Measured properties

According to lab measurements, BaUO4 (Pbcm, 24 atoms per cell) has a unit cell volume of 385.9 Å³.
In the laboratory, Fe2CuP4O14 (P21/c, Z = 2, 298 K, diffraction) shows a unit cell volume of 531.5 Å³.
In the laboratory, Be2Fe (P63/mmc, 12 atoms per cell, 300 K, experimental value quoted from Okamoto and Tanner's assessment) shows a unit cell volume of 105.7 Å³.
In the laboratory, H7C6NO (Pbca, 120 atoms per cell, 200 K, diffraction) shows a unit cell volume of 1117 Å³.
In the laboratory, C13H8NS (P-1, Z = 2, 293 K, diffraction) shows a unit cell volume of 478.9 Å³.
In the laboratory, Na2Ta4O11 (R-3c, hexagonal axes, Z = 6, 293 K, diffraction) shows a unit cell volume of 1216 Å³.
According to lab measurements, CaO2 (C11, I4/mmm, 6 atoms per cell) has a unit cell volume of 74.06 Å³.
In the laboratory, Cu2ZnSnS4 (I-4, 16 atoms per cell, powder, stoichiometric, cooled at 1 K/h) shows a unit cell volume of 318.7 Å³.
In the laboratory, MoSi2 (tetragonal CaC2 type, I4/mmm, Z = 2) shows a unit cell volume of 80.5 Å³.
According to lab measurements, NdInCu2 (Fm-3m, Z = 4, diffraction) has a unit cell volume of 305.6 Å³.
According to lab measurements, SrCl2 (fluorite, Fm-3m, Z = 4) has a unit cell volume of 339.3 Å³.
According to lab measurements, CdH14C10N4 (P3221, Z = 3, 150 K, diffraction) has a unit cell volume of 886.9 Å³.